Values from experiment

P2Os (Pnnm, 6 atoms per cell, diffraction) was studied experimentally, and its cell volume V equals 87.87 Å³.
AgGaS2 (chalcopyrite, I-42d, Z = 4, 301 K, X-ray powder diffraction) was studied experimentally, and its cell volume V equals 341.2 Å³.
As measured, Pt2HgSe3 (jacutingaite, P-3m1, 12 atoms per cell, powder X-ray diffraction) is found to have a cell volume V of 247.6 Å³.
As measured, BeF2 (α-quartz type, P3221, 9 atoms per cell) is found to have a cell volume V of 100.5 Å³.
Y4Sb3 (I-43d, 28 atoms per cell, diffraction) was studied experimentally, and its cell volume V equals 741.2 Å³.
C9H5ClNO2 (P21/c, 72 atoms per cell, 300 K, diffraction) was studied experimentally, and its cell volume V equals 772.9 Å³.
As measured, BaEu6Si3B6H2O26 (P6mm, Z = 1, 293 K, diffraction) is found to have a cell volume V of 478.4 Å³.
Cs3Sb2Br9 (layered vacancy-ordered perovskite, P-3m1, 14 atoms per cell, 300 K, powder XRD) was studied experimentally, and its cell volume V equals 525.1 Å³.
As measured, Np3Se5 (Pnma, 32 atoms per cell, 100 K, diffraction) is found to have a cell volume V of 795.9 Å³.
As measured, Ag2Te (α, cubic, Fm-3m, 12 atoms per cell, high-temperature modification) is found to have a cell volume V of 283.9 Å³.
As measured, EuRh2 (Fd-3m, 24 atoms per cell, diffraction) is found to have a cell volume V of 425.6 Å³.
PtO2 (Pnnm, 6 atoms per cell, experimental value quoted from Range et al. 1987) was studied experimentally, and its cell volume V equals 63.83 Å³.
As measured, C12H5BrF4N2 (P-1, 48 atoms per cell, 150 K, diffraction) is found to have a cell volume V of 569 Å³.
ScRhGe (P-62m, Z = 3) was studied experimentally, and its cell volume V equals 146.3 Å³.
As measured, C22H12MnO8 (P-1, 43 atoms per cell, 298 K, diffraction) is found to have a cell volume V of 453.3 Å³.
As measured, La2Zr2O7 (Fd-3m, Z = 8, diffraction) is found to have a cell volume V of 1255 Å³.
As measured, Ba5P4 (Pnma, Z = 4, diffraction) is found to have a cell volume V of 1155 Å³.
H14C6NClO (P212121, 92 atoms per cell, 100 K, diffraction) was studied experimentally, and its cell volume V equals 786.5 Å³.
As measured, CsK2 (P63/mmc, Z = 4, diffraction) is found to have a cell volume V of 1050 Å³.
SiO2 (quartz, P3121, Z = 3) was studied experimentally, and its cell volume V equals 112.3 Å³.
C8H9BO5 (P-1, 46 atoms per cell, 100 K, diffraction) was studied experimentally, and its cell volume V equals 429.8 Å³.
As measured, CsVCl3 (CsNiCl3 type, P63/mmc, 10 atoms per cell) is found to have a cell volume V of 272.8 Å³.
As measured, CuBr (sphalerite, F-43m, Z = 4, 298 K) is found to have a cell volume V of 184.3 Å³.
BaFBr (PbFCl type, P4/nmm, 6 atoms per cell, single crystal, X-ray diffraction) was studied experimentally, and its cell volume V equals 151.2 Å³.
Ce2Mn3Cu9As7 (P-6, 21 atoms per cell, 173 K, X-ray diffraction) was studied experimentally, and its cell volume V equals 340.3 Å³.
As measured, Zr2Al3 (Fdd2, Z = 8) is found to have a cell volume V of 744.9 Å³.
CeSi (Pnma, 8 atoms per cell, 295 K, neutron powder diffraction) was studied experimentally, and its cell volume V equals 196.4 Å³.
As measured, Dy5Ga3 (Cr5B3 type, I4/mcm, 32 atoms per cell) is found to have a cell volume V of 816 Å³.
As measured, CaSi2 (C12, R-3m, hexagonal axes, 18 atoms per cell) is found to have a cell volume V of 396.3 Å³.
TbOOH (tetragonal, P-421m, Z = 4) was studied experimentally, and its cell volume V equals 173.8 Å³.
Cs2Mo5O16 (C2/c, 92 atoms per cell, diffraction) was studied experimentally, and its cell volume V equals 1437 Å³.
As measured, ScAu (Pm-3m, 2 atoms per cell, diffraction) is found to have a cell volume V of 38.27 Å³.